formula, space group, expt., functional, result
barium aluminate (BaAl2O4), "I-4, tetragonal", "BaAl2O4 (P63): optical gap = 6.5 eV (roughly, at 10 K, by ultraviolet excitation spectroscopy, on a powder)", HSE, calculated least direct gap 5.86 eV
monoclinic wolframite scandium niobate, -, "band gap = 4.8 eV (monoclinic wolframite-type, powder, UV-vis diffuse reflectance)", GGA-PBEsol, calculated least direct gap 3.58 eV
AgAlP2Se6, P-31c, -, r²SCAN+rVV10, calculated least direct gap 1.63 eV
Ag2BCl5, "P-1, triclinic", -, HSE, calculated least direct gap 3.35 eV
CaLaCoO4, "C2/m, monoclinic", -, r²SCAN, calculated least direct gap 0.47 eV
tin(IV) fluoride (SnF4), "P4/mbm, tetragonal", -, r²SCAN+rVV10, calculated least direct gap 4.94 eV
LiLuZnWO6, "R3, rhombohedral", -, r²SCAN, calculated least direct gap 3.46 eV; calculated band gap with spin-orbit coupling 3.27 eV
NaLuOsH6, "F-43m, cubic", -, r²SCAN, calculated least direct gap 3.36 eV
RbSrLaI6, "P312, trigonal", -, HSE, calculated least direct gap 4.38 eV
LiTaS2, "R3m, rhombohedral", -, HSE, calculated least direct gap 2.20 eV
CsZn2AuSe3, "P222_1, orthorhombic", -, HSE, calculated least direct gap 3.15 eV
CsCdSb, P63/mmc, -, HSE, calculated least direct gap 0.75 eV
LiMn3O6, "Cm, monoclinic", -, r²SCAN, calculated least direct gap 1.13 eV
BiTaOF6, "P2_1/m, monoclinic", -, HSE, calculated least direct gap 6.16 eV; calculated band gap with spin-orbit coupling 5.39 eV
RbTl3O2F4, "Pmc2_1, orthorhombic", -, HSE, calculated least direct gap 2.94 eV
PbSnS2, Pmc21, "PbSnS2 (teallite, Pnma): density = 6.36 g/cm³ (measured on mineral)", HSEsol, calculated least direct gap 1.38 eV; density 6.60 g/cm³; energy above competing phases 1 meV/atom